Simulation summary

Within PBEsol, nickeline (NiAs) (P63/mmc) (at 10 GPa) is found to have a length of lattice vector a of 3.531 Å, a unit-cell parameter c of 4.850 Å, a D_calc of 8.474 g/cm³, a ⟨dNN⟩ of 2.372 Å, a min. As–1NN distance of 2.372 Å and a distance from As to its farthest first-shell neighbor of 2.372 Å. In the lab, NiAs (NiAs type (B8), P63/mmc) at ambient pressure shows a = 3.62, c = 5.05 Å. In the lab, NiAs (nickeline, P63/mmc) at ambient pressure shows a density of 7.78 g/cm³ (specific gravity). fluorite-type NbH2 was studied in PBEsol, where its length of lattice vector a equals 4.518 Å, its D_calc equals 6.836 g/cm³, its ⟨dNN⟩ equals 1.956 Å, its min. Nb–1NN distance equals 1.956 Å and its distance from Nb to its farthest first-shell neighbor equals 1.956 Å. As measured, it has a = 4.55 Å (CaF2 type). black As was studied in PBE+D3(BJ), where its length of lattice vector a equals 3.750 Å, its cell length b equals 10.83 Å, its unit-cell parameter c equals 4.272 Å, its D_calc equals 5.738 g/cm³, its ⟨dNN⟩ equals 2.490 Å and its minimum distance from As to any other atom equals 2.490 Å. When As (Cmce) is measured, a = 3.63, b = 10.96, c = 4.45 Å (diffraction, on the paper's own axes) and the density is 5.577 g/cm³ (arsenolamprite (orthorhombic, black phosphorus type), calculated from X-ray cell, natural mineral). Within PBEsol, hexagonal ReB2 (pressurized to 16 GPa) is found to have a length of lattice vector a of 2.846 Å, a unit-cell parameter c of 7.375 Å, a D_calc of 13.34 g/cm³, a ⟨dNN⟩ of 1.926 Å, a min. Re–1NN distance of 2.198 Å and a distance from Re to its farthest first-shell neighbor of 2.217 Å. As measured, ReB2 (hexagonal, P63/mmc) at ambient pressure has a = 2.9, c = 7.478 Å (powder) and a density of 12.68 g/cm³ (theoretical density). Within PBEsol, AlB2-type VB2 (P6/mmm) (at 5 GPa) is found to have a length of lattice vector a of 2.967 Å, a unit-cell parameter c of 2.967 Å, a D_calc of 5.328 g/cm³, a ⟨dNN⟩ of 1.897 Å, a min. V–1NN distance of 2.266 Å and a distance from V to its farthest first-shell neighbor of 2.266 Å. When VB2 (AlB2 type, P6/mmm) at ambient pressure is measured, a = 2.998, c = 3.057 Å. When VB2 (hexagonal, P6/mmm) at ambient pressure is measured, the density is 5.1 g/cm³ (X-ray). BaCd2Se3 (Cmmm) (at 2 GPa) was studied in PBEsol, where its length of lattice vector a equals 5.350 Å, its cell length b equals 15.67 Å, its unit-cell parameter c equals 4.097 Å, its D_calc equals 5.793 g/cm³, its ⟨dNN⟩ equals 2.722 Å and its average distance from the Se site to its first coordination shell equals 2.646 Å. monoclinic SnSi2O6 (C2, no. 5) (uniaxial [100] strain of +2%) was studied in LDA, where its length of lattice vector a equals 9.216 Å, its cell length b equals 4.746 Å, its unit-cell parameter c equals 5.570 Å, its D_calc equals 3.693 g/cm³, its ⟨dNN⟩ equals 1.654 Å and its min. Si–1NN distance equals 1.614 Å. Within PBEsol, gamma-TiAl (pressurized to 4 GPa) is found to have a length of lattice vector a of 2.766 Å, a unit-cell parameter c of 3.996 Å, a D_calc of 4.066 g/cm³, a ⟨dNN⟩ of 2.766 Å, a min. Al–1NN distance of 2.766 Å and a distance from Al to its farthest first-shell neighbor of 2.796 Å. When TiAl (L1_0, P4/mmm) at ambient pressure is measured, the density is 3.89 g/cm³. When TiAl (tetragonal P4/mmm) is measured, a = 2.831, c = 4.067 Å (phase in multiphase Ta-doped Ti-Al alloy, XRD Rietveld refinement). Within PBEsol, zinc-blende InP (F-43m, no. 216) is found to have a length of lattice vector a of 5.878 Å, a D_calc of 4.768 g/cm³, a ⟨dNN⟩ of 2.545 Å and an average nearest-neighbor distance around P (CN = 4) of 2.545 Å. Measurements on InP (F-43m) find a = 5.869 Å (zincblende, table headed low temperature) and a density of 4.783 g/cm³ (zincblende). Within PBEsol, alpha-cristobalite SiO2 (P41212) is found to have a length of lattice vector a of 5.046 Å, a unit-cell parameter c of 7.036 Å, a D_calc of 2.228 g/cm³ and a ⟨dNN⟩ of 1.620 Å. Experiment gives SiO2 (P41212) a = 4.97, c = 6.94 Å (low-cristobalite) and a density of 2.26 g/cm³ (cristobalite, X-ray density, phase in fly ash sintered at 1200 C, X-ray diffraction). trigonal AlBPSb (P3m1, no. 156) was studied in PBEsol, where its length of lattice vector a equals 3.753 Å, its unit-cell parameter c equals 6.343 Å, its D_calc equals 4.090 g/cm³, its ⟨dNN⟩ equals 2.155 Å, its min. P–1NN distance equals 1.987 Å and its distance from P to its farthest first-shell neighbor equals 1.987 Å. Within PBEsol, rhombohedral ScInN2 (R3m, no. 160) (+0.8% isotropic strain within the (0001) plane) is found to have a length of lattice vector a of 3.515 Å, a unit-cell parameter c of 16.77 Å, a D_calc of 5.214 g/cm³, a ⟨dNN⟩ of 2.106 Å, a min. N–1NN distance of 2.074 Å and a distance from N to its farthest first-shell neighbor of 2.173 Å.